DFT results

InTe, atomically thin sheet by DFT-HSE06 → E_vac − E_VBM 5.76 eV
Ta2SnO6 in #12 by DFT-HSE06 → volume 14.6 A^3/atom; vs measured: Ta2SnO6 (Cc): volume = 12.85 Å³/atom (diffraction)
interface between AgCo and amorphous Al2O3 by r2SCAN with HSE06 band edges (remark: a learned potential made the glass; doubtful) → φBp 4.285 eV
Ba2La4SO7 in R3m, +3% biaxial strain in the (0001) plane by DFT-HSE06 → lattice strain perpendicular to the (0001) planes -2.090 %
BaPdIrO6 in #149 by DFT-r2SCAN → me* (DOS) 14 m0, effective density of states at the conduction band edge at 300 K 1.4e+21 cm⁻³, ΔE to next CB (same spin) 0.28 eV, mh* 5.2 m0, valence band DOS mass 9.1 m0, hole effective density of states (Nv) at 300 K 6.9e+20 cm⁻³
RbKS in #62, hole-type charge carriers by r2SCAN with spin–orbit coupling → Seebeck coefficient at 600 K and a carrier concentration of 1e+18 cm⁻³ 797 μV K⁻¹, Seebeck coefficient at 600 K and a carrier concentration of 1e+19 cm⁻³ 598 μV K⁻¹, Seebeck coefficient at 600 K and a carrier concentration of 1e+20 cm⁻³ 402 μV K⁻¹, Seebeck coefficient at 600 K and a carrier concentration of 1e+21 cm⁻³ 215 μV K⁻¹
K4PdPu3O12 in #229 by r2SCAN+U → Pd magnetic moment 1.06 μB, Pu magnetic moment 2.19 μB
Nd4Si3S12 in R3c, at 300 K by DFT-r2SCAN → v_median of heat carriers along the axis of largest κ 1.5 km/s, median relaxation time τ of the heat carriers in the direction of maximum thermal conductivity 3.2 ps
Cs2TlPdF6 in #225 by DFT-r2SCAN → minimum palladium–fluorine bond distance d_min 2.05 Å, minimum thallium–fluorine bond distance d_min 2.57 Å, minimum cesium–fluorine bond distance d_min 3.28 Å
Ba2CaMg9 in #166 by DFT-r2SCAN → Ba 5d contribution to N(EF) in states per eV per Ba atom 1.35, Ca 3d contribution to N(EF) in states per eV per Ca atom 0.94
SrScRh2 in #123 by DFT-r2SCAN → Sr 4d contribution to N(EF) in states per eV per Sr atom 0.38, Sc 3d contribution to N(EF) in states per eV per Sc atom 0.26, Rh 4d contribution to N(EF) in states per eV per Rh atom 0.34
rutile TiO2, complex formed by Nb incorporated on the Ti sublattice and an O monovacancy by DFT-HSE06 (remark: sensitive to the host's soft mode; Nb_Ti–v_O(+3) may not be converged; shallow levels aren't counted) → upper limit of the stable charge-state range 3 e
VCo7 in #187 by DFT-r2SCAN → V 3d contribution to N(EF) in states per eV per V atom 0.57, Co 3d contribution to N(EF) in states per eV per Co atom 0.73
Hf3GaN2 in #194, S incorporated on the N sublattice, substitution level 1/16 by DFT-r2SCAN → density of states within about 0.4 eV of the Fermi energy 0.311 states/eV per atom
NiPtP in #31 by DFT-r2SCAN → 3d orbital population per Ni atom (occupied states) 8.8, occupied Ni 3d band center relative to the Fermi level -2.61 eV, 5d orbital population per Pt atom (occupied states) 8.8, occupied Pt 5d band center relative to the Fermi level -4.16 eV, 3p orbital population per P atom (occupied states) 3.7, occupied P 3p band center relative to the Fermi level -5.94 eV
Ga3AsTeSe2 in Cm by r2SCAN+rVV10 (remark: without LO-TO splitting) → highest-frequency Γ mode without LO–TO splitting 289 cm⁻¹
Y3ZrSb5 in P63/mcm by r2SCAN+rVV10 → ρ × λ (worst axis) 47.2 ×10⁻¹⁶ Ω m²
NbFe4In in #216 by DFT-r2SCAN → unscreened free-electron (Drude) plasma energy 2.49 eV, ħω of the lowest plasmon 15.75 eV, solar absorptance of an opaque sample 41 %, light transmittance τv of a 10 nm layer 19 %, average interband ε₂ between 800 and 2500 nm 47
Au3GeBi2 in #44 by DFT-r2SCAN → imaginary part of the dielectric constant due to interband transitions at 0.5 eV 97, imaginary part of the dielectric constant due to interband transitions at 0.75 eV 79, imaginary part of the dielectric constant due to interband transitions at 1 eV 55, imaginary part of the dielectric constant due to interband transitions at 1.25 eV 57, imaginary part of the dielectric constant due to interband transitions at 1.5 eV 42, imaginary part of the dielectric constant due to interband transitions at 2 eV 26
GaAl3Sb4 in I-42m by r2SCAN+rVV10 → enthalpy of formation -0.22 eV atom⁻¹
K2Rb2CdP2 in #160 by DFT-r2SCAN → calculated band-gap energy 1.06 eV
Sr3P4 in #43, O incorporated on the P sublattice, 16b lattice site, (x, y, z) = (0.09, 0.17, 0.99), growth limit where this defect forms most easily by r2SCAN+rVV10 with HSE06 band edges (remark: further charges may be stable) → midgap formation energy 1.86 eV
Li (110) on Ni3P (100), coincidence cell 2 by r2SCAN+rVV10 → work per unit area to separate the interface into two free surfaces 2.46 J/m2, shortest nearest-neighbor distance across the interface 2.37 Å, ΔΦ (Li relative to Ni3P) -1.48 eV
bilayer NbOBr2 by r2SCAN+rVV10 (remark: this method failed a lab check: normal stiffness) → normal interface stiffness (Knn) 40.7 GPa/nm